Calculations on rocksalt RbBr (under an applied pressure of 1.5 GPa) with rSCAN yield an atomic volume of 38 Å^3/atom. Experimentally, RbBr (Fm-3m) at ambient pressure has a volume of 40.65 Å³/atom (diffraction).
With PBEsol, we obtain for Pb2BaAs2 (space group P-3m1) an atomic volume of 32 Å^3/atom.
Calculations on C (space group R-3m) with GFN1-xTB (tight binding) yield an atomic volume of 9 Å^3/atom. In the lab, C (Fd-3m) shows a volume of 5.67 Å³/atom (303 K, diffraction).
Calculations on Cr4Er2Li2O15 (space group P1) with r2SCAN+U yield an atomic volume of 15 Å^3/atom.
With r2SCAN, we obtain for cubic SnCsCl3 (space group Pm-3m) an atomic volume of 34 Å^3/atom. In experiments on it, the volume is 33.35 Å³/atom (diffraction).
With r2SCAN, we obtain for ordered Rb0.5K0.5Sn2 (space group Imm2) an atomic volume of 34 Å^3/atom.
Calculations on GaP with optB88-vdW yield an atomic volume of 21 Å^3/atom. As measured, it has a volume of 20.24 Å³/atom (diffraction).
Calculations on LiBe3AlS5 (space group C2221) with r2SCAN yield an atomic volume of 16 Å^3/atom.